crystal, symmetry, system, theory, remark, calculated band gap [eV], experiment
orthorhombic CsAgF2, Cmcm, -, DFT-HSE06, -, 3.21, -
triclinic RaSr2(O2)3, P-1, -, DFT-HSE06, -, 4.56, -
ordered In0.5Ga0.5Bi, -, "(110) film, thickness ≈ 13 Å, indices referred to the ordered cell, Sb substituted for the outermost Bi", DFT-HSE06, -, 0.00, -
tetragonal ordered Ga0.6Al0.4As, I-4m2, "(100) facet, film thickness 6.0 Å", DFT-r2SCAN, -, 0.55, "Ga0.6Al0.4As (alloy, F-43m): band gap 1.92 eV (film, 296 K, band-edge photoluminescence peak energy, composition by AES)"
orthorhombic B4PAsSb2, Amm2, +0.75% equibiaxial strain in (010), DFT-PBEsol, -, 0.58, -
CaBiS2F, P4/nmm, -, DFT-HSE06, -, 1.11, -
trigonal CsSrAcBr6, P-31c, -, r2SCAN+rVV10, -, 5.23, -
monoclinic CrVS4, C2, -, DFT-HSE06, -, 0.67, -
hexagonal WO3, P6/mmm, +1.12% shear strain between [1-100] and [0001], GW (G0W0 from PBEsol), -, 1.35, "WO3 (P6/mmm): band gap 2.81 eV (nanostructure, UV-vis diffuse reflectance)"
rhombohedral TlInBrCl, R3m, -, r2SCAN+rVV10, -, 1.78, -
triclinic C18H15BrF3NO, P1, -, DFT (LDA), -, 3.38, -
monoclinic CuTaS3, P2_1/m, -, DFT-HSE06, -, 0.84, CuTaS3 (Pnma): band gap 1.24 eV (photoluminescence)
tetragonal TiNbMoAl, P4mm, "(110) facet, film thickness 6.9 Å", DFT-HSE06, -, 0.00, -
monoclinic CdI3, C2, -, DFT-HSE06, doubtful: it relaxed to a cell whose proportions differ from the given one's by over 8%, 3.00, -
orthorhombic RbBi2Cl7, Cmmm, -, DFT-HSE06, -, 2.65, -
wurtzite GaN, P63mc, -, evGW0, -, 3.65, "band gap 3.5 eV (hexagonal, 0 K)"